Calculated properties

Compound  Symmetry  System  Functional  Result  measured
L12 FePd3  Pm-3m  +3% biaxial strain in the (110) plane  MEAM (force field)  lowest optical-branch frequency at the BZ center (negative for an imaginary mode) 103.9 1/cm  -
CsRbV$_{2}$N$_{4}$  F$\bar{4}$3m  -2% uniaxial strain parallel to [110]  PET-OMAD-S (machine-learned potential)  lowest optical-branch frequency at the BZ center (negative for an imaginary mode) -39.45 1/cm  -
PbAl$_{2}$O$_{4}$  P6$_{3}$22  -  GGA-PBEsol  lowest optical-branch frequency at the BZ center (negative for an imaginary mode) -134.0 1/cm; average electronic part of the relative permittivity 4.121; long-wavelength refractive index n$_{∞}$ averaged over polarisation directions 2.030; double refraction (n$_{e}$ − n$_{o}$) 0.092  PbAl2O4 (phase not stated): refractive index 1.91 (at 589 nm, middle principal value)
In$_{2}$CF$_{2}$  P$\bar{3}$m1  -  GGA-PBEsol  lowest optical-branch frequency at the BZ center (negative for an imaginary mode) 112.5 1/cm  -
ZrAuAl  P-6m2  -  HSE  lowest optical-branch frequency at the BZ center (negative for an imaginary mode) 94.81 1/cm  -
In$_{4}$AlP$_{3}$Sb$_{2}$  Imm2  at 2 gigapascals  GGA-PBEsol  lowest optical-branch frequency at the BZ center (negative for an imaginary mode) 25.50 1/cm  -
TaPd$_{5}$  Cmmm  -  GGA-PBEsol  lowest optical-branch frequency at the BZ center (negative for an imaginary mode) 108.6 1/cm  -
Ti$_{3}$Si  Pm$\bar{3}$n  lattice fixed to that of V$_{3}$Si  r²SCAN  lowest optical-branch frequency at the BZ center (negative for an imaginary mode) 219.4 1/cm  -
Cs$_{2}$VI$_{3}$F  Immm  +3% strain along [010], no Poisson relaxation  r²SCAN  lowest optical-branch frequency at the BZ center (negative for an imaginary mode) -38.27 1/cm  -
Si$_{7}$Ge$_{9}$  P3m1  +1.6% uniaxial strain parallel to [0001]  PET-OMat-S (machine-learned potential)  lowest optical-branch frequency at the BZ center (negative for an imaginary mode) 38.34 1/cm  -
CsSnFBr2  P21/m  -  MACE-MPA-0 (machine-learned potential)  lowest optical-branch frequency at the BZ center (negative for an imaginary mode) -39.35 1/cm  -
GaAlP2  R3m  -  N12  lowest optical-branch frequency at the BZ center (negative for an imaginary mode) 92.23 1/cm  -
K$_{3}$NaS$_{2}$  P$\bar{4}$m2  -  GGA-PBEsol  lowest optical-branch frequency at the BZ center (negative for an imaginary mode) 74.37 1/cm; average electronic part of the relative permittivity 3.289; long-wavelength refractive index n$_{∞}$ averaged over polarisation directions 1.814; double refraction (n$_{e}$ − n$_{o}$) -0.001  -
RbNaCaH$_{4}$  I4mm  -  GGA-PBEsol  lowest optical-branch frequency at the BZ center (negative for an imaginary mode) -201.2 1/cm; average electronic part of the relative permittivity 3.234; long-wavelength refractive index n$_{∞}$ averaged over polarisation directions 1.798; double refraction (n$_{e}$ − n$_{o}$) -0.015  -
α-Sr$_{2}$VO$_{4}$  -  +1.6% (100) biaxial strain  GGA-PBEsol  lowest optical-branch frequency at the BZ center (negative for an imaginary mode) 117.5 1/cm  -
Hg$_{6}$S$_{3}$Se$_{2}$Te  P3m1  lattice fixed to that of Cd$_{6}$S$_{3}$Se$_{2}$Te  GGA-PBEsol  lowest optical-branch frequency at the BZ center (negative for an imaginary mode) 11.37 1/cm  -
alpha-quartz GeO$_{2}$  -  +3% biaxial (0001) strain at constant perpendicular cell length  SG4  lowest optical-branch frequency at the BZ center (negative for an imaginary mode) 103.5 1/cm; average electronic part of the relative permittivity 3.014; long-wavelength refractive index n$_{∞}$ averaged over polarisation directions 1.736; double refraction (n$_{e}$ − n$_{o}$) 0.019  unstrained GeO2 (P42/mnm): electronic permittivity 4.4 (along c); unstrained GeO2 (hexagonal, P3121): size of the birefringence 0.04; unstrained GeO2 (quartz, P3121): refractive index 1.735
Ga$_{4}$Al$_{3}$NP$_{6}$  R3m  -  GGA-PBEsol  lowest optical-branch frequency at the BZ center (negative for an imaginary mode) 44.10 1/cm  -
ZrVC  P2$_{1}$/m  -  GGA-PBEsol  lowest optical-branch frequency at the BZ center (negative for an imaginary mode) 159.8 1/cm  -
InAl$_{3}$P$_{3}$Bi  P3m1  -  PET-OMat-S (machine-learned potential)  lowest optical-branch frequency at the BZ center (negative for an imaginary mode) 38.42 1/cm  -
TbFCl$_{2}$  C2/c  -  SevenNet-0 (machine-learned potential)  lowest optical-branch frequency at the BZ center (negative for an imaginary mode) 73.85 1/cm  -
TiMnCoSn  F$\bar{4}$3m  +3% biaxial (001) strain at constant perpendicular cell length  r²SCAN  lowest optical-branch frequency at the BZ center (negative for an imaginary mode) 200.4 1/cm  -
Zr$_{2}$GaP  R$\bar{3}$m  -  HSE12  lowest optical-branch frequency at the BZ center (negative for an imaginary mode) 153.2 1/cm  -
CoPt2  Immm  on the lattice of RhPt2  r²SCAN  lowest optical-branch frequency at the BZ center (negative for an imaginary mode) 88.54 1/cm  -